## Y2RhGeSi [C2/m]
DFT-r2SCAN results
remark: metallic, and in good metals electrons carry most of the heat
Pugh's ratio B/G: 1.55
longitudinal elastic wave velocity (v_l): 5.55 km/s
transverse speed of sound: 3.27 km/s
average sound speed v_avg: 3.63 km/s
Debye temperature: 398 K
κ_L,min: 0.91 W m-1 K-1

## CaYAlO4 [I4mm]
DFT-r2SCAN results
Pugh's ratio B/G: 1.55
longitudinal elastic wave velocity (v_l): 8.47 km/s
transverse speed of sound: 4.99 km/s
average sound speed v_avg: 5.53 km/s
Debye temperature: 736 K
κ_L,min: 2.1 W m-1 K-1

## CaCrF6 [R-3]
r²SCAN+U results
Pugh's ratio B/G: 0.76
longitudinal elastic wave velocity (v_l): 3.35 km/s
transverse speed of sound: 2.32 km/s
average sound speed v_avg: 2.52 km/s
Debye temperature: 309 K
κ_L,min: 0.75 W m-1 K-1

## KV2Br6 [C2/m]
r²SCAN+U+rVV10 results
Pugh's ratio B/G: 2.15
longitudinal elastic wave velocity (v_l): 2.95 km/s
transverse speed of sound: 1.58 km/s
average sound speed v_avg: 1.76 km/s
Debye temperature: 168 K
κ_L,min: 0.35 W m-1 K-1

## h-ErMnO3
r²SCAN+U results
Pugh's ratio B/G: 2.17
longitudinal elastic wave velocity (v_l): 6.17 km/s
transverse speed of sound: 3.29 km/s
average sound speed v_avg: 3.68 km/s
Debye temperature: 477 K
κ_L,min: 1.3 W m-1 K-1

## TiOBr [Pmmn]
r²SCAN+U+rVV10 results
Pugh's ratio B/G: 1.57
longitudinal elastic wave velocity (v_l): 4.30 km/s
transverse speed of sound: 2.52 km/s
average sound speed v_avg: 2.80 km/s
Debye temperature: 313 K
κ_L,min: 0.73 W m-1 K-1

## BiB2O4(OH) [P31]
DFT-r2SCAN results
Pugh's ratio B/G: 1.95
longitudinal elastic wave velocity (v_l): 5.30 km/s
transverse speed of sound: 2.93 km/s
average sound speed v_avg: 3.26 km/s
Debye temperature: 457 K
κ_L,min: 1.4 W m-1 K-1

## ScNiRhSi2 [I-4m2]
DFT-r2SCAN results
remark: metallic, and in good metals electrons carry most of the heat
Pugh's ratio B/G: 2.16
longitudinal elastic wave velocity (v_l): 6.66 km/s
transverse speed of sound: 3.56 km/s
average sound speed v_avg: 3.98 km/s
Debye temperature: 485 K
κ_L,min: 1.3 W m-1 K-1

## Ca2Ir2Ga [C2/c]
DFT-r2SCAN results
remark: metallic, and in good metals electrons carry most of the heat
Pugh's ratio B/G: 2.61
longitudinal elastic wave velocity (v_l): 4.05 km/s
transverse speed of sound: 2.04 km/s
average sound speed v_avg: 2.29 km/s
Debye temperature: 247 K
κ_L,min: 0.60 W m-1 K-1

## Mg5Pd4Al4 [I4/m]
DFT-r2SCAN results
remark: metallic, and in good metals electrons carry most of the heat
Pugh's ratio B/G: 3.04
longitudinal elastic wave velocity (v_l): 5.06 km/s
transverse speed of sound: 2.42 km/s
average sound speed v_avg: 2.72 km/s
Debye temperature: 314 K
κ_L,min: 0.83 W m-1 K-1

## CuSn2As3 [Cc]
r²SCAN+rVV10 results
remark: metallic, and in good metals electrons carry most of the heat
Pugh's ratio B/G: 2.02
longitudinal elastic wave velocity (v_l): 4.35 km/s
transverse speed of sound: 2.38 km/s
average sound speed v_avg: 2.65 km/s
Debye temperature: 269 K
κ_L,min: 0.59 W m-1 K-1

## LaRhSb [Pnma]
DFT-r2SCAN results
remark: metallic, and in good metals electrons carry most of the heat
Pugh's ratio B/G: 2.59
longitudinal elastic wave velocity (v_l): 4.17 km/s
transverse speed of sound: 2.11 km/s
average sound speed v_avg: 2.36 km/s
Debye temperature: 246 K
κ_L,min: 0.57 W m-1 K-1
lab value: Debye temperature 252 K (orthorhombic TiNiSi-type, calorimetric, heat capacity)

## V3Mo2B6 [Cmmm]
DFT-r2SCAN results
remark: metallic, and in good metals electrons carry most of the heat
Pugh's ratio B/G: 1.37
longitudinal elastic wave velocity (v_l): 9.44 km/s
transverse speed of sound: 5.74 km/s
average sound speed v_avg: 6.34 km/s
Debye temperature: 903 K
κ_L,min: 2.7 W m-1 K-1

## Y6Bi3SbTe2 [C2/m]
r²SCAN+rVV10 results
remark: metallic, and in good metals electrons carry most of the heat
Pugh's ratio B/G: 1.66
longitudinal elastic wave velocity (v_l): 4.03 km/s
transverse speed of sound: 2.33 km/s
average sound speed v_avg: 2.59 km/s
Debye temperature: 248 K
κ_L,min: 0.50 W m-1 K-1

## Sc5Te3 [P6_3/mcm]
DFT-r2SCAN results
remark: metallic, and in good metals electrons carry most of the heat
Pugh's ratio B/G: 2.42
longitudinal elastic wave velocity (v_l): 4.56 km/s
transverse speed of sound: 2.35 km/s
average sound speed v_avg: 2.64 km/s
Debye temperature: 277 K
κ_L,min: 0.64 W m-1 K-1

## MgCO3·3H2O [P21/c]
r²SCAN+rVV10 results
Pugh's ratio B/G: 2.61
longitudinal elastic wave velocity (v_l): 5.74 km/s
transverse speed of sound: 2.89 km/s
average sound speed v_avg: 3.24 km/s
Debye temperature: 472 K
κ_L,min: 1.5 W m-1 K-1

## Zr4CuAg [P4/mmm]
DFT-r2SCAN results
remark: metallic, and in good metals electrons carry most of the heat
Pugh's ratio B/G: 2.44
longitudinal elastic wave velocity (v_l): 4.83 km/s
transverse speed of sound: 2.49 km/s
average sound speed v_avg: 2.78 km/s
Debye temperature: 304 K
κ_L,min: 0.73 W m-1 K-1

## AgP15 [P-1]
r²SCAN+rVV10 results
Pugh's ratio B/G: 1.36
longitudinal elastic wave velocity (v_l): 4.55 km/s
transverse speed of sound: 2.77 km/s
average sound speed v_avg: 3.06 km/s
Debye temperature: 334 K
κ_L,min: 0.75 W m-1 K-1

## Zr2FeSi2 [C2/m]
DFT-r2SCAN results
remark: metallic, and in good metals electrons carry most of the heat
Pugh's ratio B/G: 1.53
longitudinal elastic wave velocity (v_l): 6.76 km/s
transverse speed of sound: 3.99 km/s
average sound speed v_avg: 4.42 km/s
Debye temperature: 519 K
κ_L,min: 1.3 W m-1 K-1

## La4AgIn [P2_1/m]
DFT-r2SCAN results
remark: metallic, and in good metals electrons carry most of the heat
Pugh's ratio B/G: 2.68
longitudinal elastic wave velocity (v_l): 2.99 km/s
transverse speed of sound: 1.49 km/s
average sound speed v_avg: 1.67 km/s
Debye temperature: 157 K
κ_L,min: 0.33 W m-1 K-1

## Mo6Co7 [R-3m]
DFT-r2SCAN results
remark: metallic, and in good metals electrons carry most of the heat
Pugh's ratio B/G: 2.84
longitudinal elastic wave velocity (v_l): 5.94 km/s
transverse speed of sound: 2.91 km/s
average sound speed v_avg: 3.26 km/s
Debye temperature: 415 K
κ_L,min: 1.2 W m-1 K-1

## Hf2Rh6B [Fm-3m]
DFT-r2SCAN results
remark: metallic, and in good metals electrons carry most of the heat
Pugh's ratio B/G: 2.10
longitudinal elastic wave velocity (v_l): 5.59 km/s
transverse speed of sound: 3.02 km/s
average sound speed v_avg: 3.37 km/s
Debye temperature: 415 K
κ_L,min: 1.1 W m-1 K-1

## K3Ta3O6(BO3)2 [P-62m]
DFT-r2SCAN results
Pugh's ratio B/G: 2.55
longitudinal elastic wave velocity (v_l): 6.75 km/s
transverse speed of sound: 3.43 km/s
average sound speed v_avg: 3.84 km/s
Debye temperature: 485 K
κ_L,min: 1.4 W m-1 K-1

## Y5Ni2 [C2/c]
DFT-r2SCAN results
remark: metallic, and in good metals electrons carry most of the heat
Pugh's ratio B/G: 3.07
longitudinal elastic wave velocity (v_l): 3.89 km/s
transverse speed of sound: 1.86 km/s
average sound speed v_avg: 2.09 km/s
Debye temperature: 211 K
κ_L,min: 0.49 W m-1 K-1